Simulation summary

Zn2AlSn5 (P-1, no. 2) | r²SCAN | cell volume per atom: 28.3 Å3/atom
B2 YAu (Pm-3m) | r²SCAN | cell volume per atom: 23.0 Å3/atom [measured: volume 22.54 Å³/atom (diffraction)]
Al2AsP (P-4m2, no. 115) | revPBE+D3(BJ) | cell volume per atom: 21.3 Å3/atom
NaLiBe2F6 (I-42d) | r2SCAN+rVV10 | cell volume per atom: 12.3 Å3/atom
Nb2BAs (P63/mmc) | GGA-PBE | cell volume per atom: 15.0 Å3/atom
Pd | EAM (force field) | cell volume per atom: 14.7 Å3/atom [measured: volume 14.71 Å³/atom (diffraction)]
Ni4ZnGaP2 (Pm), no spin | r²SCAN | cell volume per atom: 12.3 Å3/atom
MoTcZn (P4/mmm, no. 123), no spin | r²SCAN | cell volume per atom: 14.6 Å3/atom
LiBiTe2 (P3m1, no. 156) | rev-vdW-DF2 | cell volume per atom: 32.4 Å3/atom
Ta4ReC5 (R3m, no. 160) | r²SCAN | cell volume per atom: 10.9 Å3/atom
ZrCoAl5 (P4/mmm, no. 123) | r²SCAN | cell volume per atom: 15.9 Å3/atom
YbScAu2 (Fm-3m, no. 225) | r2SCAN+rVV10 | cell volume per atom: 20.6 Å3/atom
NaCl-type LaS, +2% biaxial strain in the (001) plane | PET-MAD-S 1.6 (machine-learned potential) | cell volume per atom: 26.4 Å3/atom [measured: unstrained LaS (Fm-3m): volume 24.24 Å³/atom (diffraction)]
B2 CoAl (Pm-3m, no. 221), +1.6% biaxial strain in the (001) plane | GGA-PBEsol | cell volume per atom: 11.5 Å3/atom
CsY2Te3 (P63/mmc, no. 194) | GGA-PBE | cell volume per atom: 36.4 Å3/atom
Tl2Pt3SeS3 (P-1, no. 2) | r2SCAN+rVV10 | cell volume per atom: 21.7 Å3/atom